DFT results

Q: What does r²SCAN+rVV10 give for a Cd<sub>8</sub>Te<sub>7</sub>Se(110) slab in F-43m (outermost layer Cd<sub>4</sub>Te<sub>3</sub>Se, subsurface Cd<sub>4</sub>Te<sub>4</sub>, from the bulk band edges)?
A: The E<sub>vac</sub> − E<sub>VBM</sub> is 5.53 eV.

Task: estimate the r2SCAN meta-GGA result for Sc<sub>12</sub>In<sub>3</sub>Ga intermetallic in P4/mmm.
Answer: plasma energy 2.54 eV, root-mean-square Fermi velocity 3.05 ×10⁵ m/s, interconnect figure of merit ρλ 25.4 ×10⁻¹⁶ Ω m², lowest free-carrier plasma energy 2.41 eV, largest intraband plasma frequency 2.60 eV and ρ<sub>0λ</sub> along the best axis 23.9 ×10⁻¹⁶ Ω m²

Task: estimate the r2SCAN meta-GGA result for BaAg<sub>3</sub>Ga intermetallic in Fmm2.
Answer: imaginary dielectric function ε<sub>2</sub> (interband only) at 3 eV 6.6 and imaginary dielectric function ε<sub>2</sub> (interband only) at 5 eV 4.4

Q: What does r²SCAN+rVV10 give for Sr<sub>3</sub>TeSe<sub>2</sub> in P-3m1?
A: The 11 component of the elastic stiffness tensor in Voigt notation is 77.7 GPa, the 12 component of the elastic stiffness tensor in Voigt notation is 21.4 GPa, the 13 component of the elastic stiffness tensor in Voigt notation is 29.5 GPa, the 33 component of the elastic stiffness tensor in Voigt notation is 69.9 GPa, the 44 component of the elastic stiffness tensor in Voigt notation is 36.6 GPa and the 14 component of the elastic stiffness tensor in Voigt notation is 11.0 GPa.

Task: estimate the r2SCAN meta-GGA result for ytterbium hexaboride in Pm-3m.
Answer: ytterbium 5d occupation number per atom 1.2, barycentre of the filled part of the Yb 5d band referenced to the Fermi energy -5.89 eV, ytterbium 4f occupation number per atom 13.8, barycentre of the filled part of the Yb 4f band referenced to the Fermi energy -0.26 eV, boron 2p occupation number per atom 2.5 and barycentre of the filled part of the B 2p band referenced to the Fermi energy -5.23 eV

Q: What does HSE06+D3 give for CdI2-type hafnium diselenide ([1-100] axis strained uniaxially by -0.8%)?
A: The calculated band gap is 1.06 eV.
In experiments on unstrained HfSe2 (1T octahedral layered, P-3m1), the band gap is 1.13 eV.

Task: estimate the r²SCAN with HSE06 band edges result for the Mo<sub>2</sub>B–AlGaSb<sub>2</sub>(001) interface (remark: this method failed its lab check).
Answer: n-type Schottky barrier height 0.44 eV and p-type Schottky barrier height 0.41 eV

Task: estimate the r²SCAN+SOC result for Y<sub>2</sub>CuZn<sub>4</sub>Ga<sub>3</sub> intermetallic in P-4m2 (under biaxial strain of -1% in the (100) plane).
Answer: elastic strain energy 2.176 meV atom⁻¹ and average of the two in-plane principal stresses (tension taken as positive) -1.973 GPa

Q: What does r2SCAN meta-GGA give for NaNdP<sub>4</sub>O<sub>12</sub> in P2<sub>1</sub>/c?
A: The electron effective mass along a direction 13° from the reciprocal axis c* is 0.65 m_e and the conduction-band effective mass normal to that direction is 0.70 m_e.

Q: What does r²SCAN+rVV10 give for Y<sub>6</sub>GeSe<sub>4</sub> in Cmcm?
A: The density of states at the Fermi level is 0.53 per eV per atom.

Task: estimate the HSE06 hybrid DFT result for Sc<sub>4</sub>FeZn intermetallic in P4/mmm (remark: doubtful: the average over energy may be far from the value at the Fermi level itself, and can even change the other way).
Answer: density of states within about 0.2 eV of the Fermi energy 0.253 states/eV per atom

Q: What does HSE06 hybrid DFT give for BaLu2Se4 in Pnma?
A: The calculated band gap is 2.08 eV.

Task: estimate the r2SCAN meta-GGA result for the titanium oxide Ti<sub>5</sub>O in C2/c.
Answer: ρλ along the worst axis 35.0 ×10⁻¹⁶ Ω m²

Task: estimate the r²SCAN+U+rVV10 result for Fe2AuBr8 in C2/m.
Answer: net magnetization 0.00 μ_B/atom

Q: What does r2SCAN meta-GGA give for VRuIr<sub>6</sub> intermetallic in P4/mmm?
A: The Fermi-level density of states g(E<sub>F</sub>) in the presence of SOC is 0.80 per eV per atom and the cohesive energy with SOC is 6.39 eV atom⁻¹.

Q: What does r²SCAN+U+rVV10 give for TlFeScCl6 in C2?
A: The energy above the convex hull is 25 meV atom⁻¹, the ρ is 3.44 g/cm3 and the ΔH<sub>f</sub> (incl. SOC) is -1.715 eV atom⁻¹.